Computed values

DFT-r2SCAN predicts that tetragonal LiMgMn2Te4 [I-4] has a D_calc of 4.28 g/cm^3, an energy above the convex hull of competing phases of 74 meV atom⁻¹, a cohesive energy per atom of 3.06 eV atom⁻¹ and a DOS at EF of 0.43 per eV per atom.

revTPSS gives γ-MgAgSb a mean atomic volume of 23 Å^3/atom. As measured, MgAgSb (I-4c2) has a volume of 22.27 Å³/atom (diffraction).

r²SCAN+U predicts that LiCrVO4 [P2/m] has a D_calc of 4.58 g/cm^3.

VASP (PBEsol) predicts that lithium-doped ZnTe containing 3 mol% MgTe, with a dopant concentration of 10^18.3 cm⁻³, after growth in 10^0 bar of hydrogen at 500 °C and anion share 0.55 followed by annealing at 450 °C has a base-10 logarithm of the hole concentration per cm³ of 18.12, a log10 of the compensating charge density in cm⁻³ of 15.81, a base-10 logarithm of the equilibrium solubility in cm⁻³ of 19.76 and a thermodynamic supersaturation of -0.310 eV.